Simulation summary

Experiment gives SiS2 (I-42d) a volume of 21.34 Å³/atom (diffraction). PET-OMat-S+D3(BJ) (machine-learned potential) predicts that CdI2-type SiS2 has an atomic volume of 18 Å3/atom.
r2SCAN gives the (110) surface of Ti2NbTl (Cmcm) an electron work function of 4.2 eV.
r2SCAN+SOC gives Al2CO (R-3m, No. 166) (remark: The undoped crystal's own electrons and holes change the coefficient by 10 μV/K or more up to 10¹⁸ per cm³ at 900 K, and the second set's often at heavier doping and lower temperature too. Those values hang on the gap, and on giving electrons and holes the same relaxation time. r2SCAN usually makes a gap too narrow. HSE06 gives these bands a gap of 1.76 eV) a thermoelectric power of the undoped crystal at 900 K of -334 μV K⁻¹.
r2SCAN+rVV10 gives the tetragonal BiOI(001)/cubic GaAs(100) interface a work of separation W_sep of 0.337 J m⁻² and a shortest nearest-neighbour distance across the interface of 3.34 Å.
HSE06+SOC gives hole-type charge carriers in AsOF (Cc, No. 9) a S at carrier concentration 1e+18 cm⁻³ and T = 600 K of 727 μV K⁻¹, a S at carrier concentration 1e+19 cm⁻³ and T = 600 K of 528 μV K⁻¹, a S at carrier concentration 1e+20 cm⁻³ and T = 600 K of 330 μV K⁻¹ and a S at carrier concentration 1e+21 cm⁻³ and T = 600 K of 139 μV K⁻¹.
r2SCAN+rVV10 predicts that CsSnS3 (P-1, No. 2) has an elastic stiffness constant C24 of 5.0 GPa, an elastic stiffness constant C25 of -1.3 GPa, an elastic stiffness constant C26 of -1.3 GPa, an elastic stiffness constant C34 of -4.2 GPa, an elastic stiffness constant C35 of 4.0 GPa and an elastic stiffness constant C36 of 0.6 GPa.
PBEsol predicts that UBi (Pm-3m) has a DOS near E_F (about ±0.2 eV) of 2.452 states/eV per atom, a Fermi-surface average of v_F of 1.078 10⁵ m/s, a spin polarisation of the electronic states near the Fermi level of 82.75 %, a Voigt–Reuss–Hill shear modulus of 25.74 GPa, a Hill-averaged Young's modulus of 70.07 GPa and an elastic constant C11 of 113.6 GPa.
r2SCAN+rVV10 predicts that C5HF4N (Pnma, No. 62) has an energy above the hull (EAH) of 287 meV per atom, an energy of cohesion of 5.20 eV atom⁻¹ and a density ρ of 2.06 g/cm^3.
r2SCAN+rVV10 gives Sb2Se2S (Pnma, No. 62) an atomic volume of 26 Å3/atom.
r2SCAN predicts that CaMg2WN4 (Pmn21, No. 31) has a density ρ of 4.86 g/cm^3, a decomposition energy ΔE_d (compound minus competing phases) of 1 meV per atom and an energy of cohesion of 5.22 eV atom⁻¹.
r2SCAN+rVV10 predicts that Au2SnTe (P21/m) has an Au 5d contribution to N(E_F) in states per eV per Au atom of 0.088, a Sn 5s contribution to N(E_F) in states per eV per Sn atom of 0.095, a Sn 5p contribution to N(E_F) in states per eV per Sn atom of 0.27, a Te 5s contribution to N(E_F) in states per eV per Te atom of 0.020 and a Te 5p contribution to N(E_F) in states per eV per Te atom of 0.34.
LDA predicts that Ba2TiPdO6 (Fm-3m, No. 225) (remark: doubtful) has an effective mass of electrons of 0.32 m_0.
r2SCAN predicts that CaMn2AsN (Cmcm) has a DOS effective mass m_d* of the conduction band of 1.7 m_0, an effective density of states in the conduction band at room temperature of 5.7e+19 cm⁻³, an energy separation to the next conduction band of the same spin of 0.06 eV, a hole effective mass of 1.4 m_0, a valence-band density-of-states effective mass of 4.1 m_0 and a valence-band effective DOS at room temperature of 2e+20 cm⁻³.
HSE06 gives Rb2AlBr5 (I4mm, No. 107) a calculated minimum vertical gap between the valence and conduction bands of 4.43 eV and a calculated band gap in the presence of spin-orbit coupling of 4.39 eV.
r2SCAN with HSE06 band edges gives Er on a CdZnTe2(110) substrate (remark: this method failed a lab check: a barrier's change between two contacts on one III–V crystal; this method failed a lab check: a barrier's change between two nitrides or other such compounds on Si or Ge; 4f levels left out) a Schottky barrier height for electrons of 0.154 eV and a Schottky barrier height for holes of 1.32 eV.
SevenNet-l3i5 (machine-learned potential) gives SrPtCu4 (P-6m2, No. 187) a lowest optical phonon frequency at Γ (imaginary shown as negative) of 74.00 cm⁻¹.
r2SCAN gives Sr2NiPt3Ga4 (P-4m2, No. 115) an electric field gradient V_zz at Sr of 2.06 ×10²¹ V/m², a quadrupole asymmetry parameter for strontium of 0.44, a Sr NQCC (absolute value) of 15.2 MHz, a highest-frequency Sr NQR line of 2.49 MHz, an electric field gradient V_zz at Ni of 1.90 ×10²¹ V/m² and a quadrupole asymmetry parameter for nickel of 0.00.
HSE06+SOC predicts that hole-type charge carriers in Na2Mg(SeO4)2·2H2O (P-1, No. 2) (remark: The holes are so heavy that they may hop rather than move in bands, which the calculation assumes) has a S at carrier concentration 1e+18 cm⁻³ and T = 300 K of 732 μV K⁻¹, a S at carrier concentration 1e+19 cm⁻³ and T = 300 K of 534 μV K⁻¹, a S at carrier concentration 1e+20 cm⁻³ and T = 300 K of 339 μV K⁻¹ and a S at carrier concentration 1e+21 cm⁻³ and T = 300 K of 160 μV K⁻¹.
r2SCAN gives Pd5InGe (P4/mmm, No. 123) a DOS at E_F of 0.28 per eV per atom.
r2SCAN predicts that FeRh2Se4 (Cm, No. 8) has a fractional change in magnetic moment per fractional change in volume of 0.44 and a bulk modulus of elasticity of 91.7 GPa.
r2SCAN gives CuNiSe2 (Pc) an atomic volume of 17 Å3/atom.
r2SCAN+rVV10 predicts that AgSn2As3 (Cc, No. 9) has a mean onsite force constant of the silver atoms of 74 N/m, a mean onsite force constant of the tin atoms of 150 N/m and a mean onsite force constant of the arsenic atoms of 139 N/m.
HSE06 gives an arsenic–bismuth defect pair (As(Ge)–Bi(Ge)) in Ge (remark: shallow levels aren't counted) an upper limit of the stable charge-state range of 2 e and a lowest stable q of 0 e.
PBEsol predicts that Hf2ZrAg (P4/mmm, No. 123) has a lowest optical phonon frequency at Γ (imaginary shown as negative) of 85.62 cm⁻¹, a phonon contribution to the basal-plane electrical resistivity at room temperature of 29.59 μΩ·cm, a phonon-induced electrical resistivity in the c direction at room temperature of 45.90 μΩ·cm, an electron-phonon mass enhancement parameter λ of 0.365 and an electronic mean free path at room temperature of 5.439 nm.
r2SCAN gives RuZn2Si (P63/mmc) a unit-cell edge length a of 3.982 Å, a c of 8.501 Å, a density ρ of 7.394 g/cm^3, an avg. NN distance r_NN of 2.428 Å and a shortest nearest-neighbor distance of 2.299 Å.
r2SCAN predicts that amorphous Si58Sr42 oxide (remark: a learned potential made the glass) has a calculated band gap (tail states included) of 4.202 eV.
r2SCAN+rVV10 predicts that P63/mmc Re(0001) on R-3c Cr2O3(0001) (remark: this method failed a lab check: work of separation) has a work of separation W_sep of 2.67 J m⁻².
r2SCAN gives a-Se0.66Ge0.22Sb0.12 (remark: a learned potential made the glass) a static k value of 11.836.
r2SCAN+U predicts that KNiGa2(PO4)3·2H2O (C2/c, No. 15) has an electric field gradient V_zz at K of 1.91 ×10²¹ V/m², a quadrupole asymmetry parameter for potassium of 0.32, a K NQCC (absolute value) of 2.79 MHz, a highest-frequency K NQR line of 1.42 MHz, an electric field gradient V_zz at Ni of 1.27 ×10²¹ V/m² and a quadrupole asymmetry parameter for nickel of 0.51.
r2SCAN gives the CaMgAl (112) surface (Imma, No. 74) a surface energy γ of 0.9 J m⁻².
r2SCAN+rVV10 predicts that C6H12O2 (P-1, No. 2) has a NN C–H separation of 1.09 Å and a NN C–O separation of 1.22 Å.
r2SCAN+rVV10 gives the TlScO2 (001) surface (Pmmn, No. 59) a surface IP of 4.5 eV.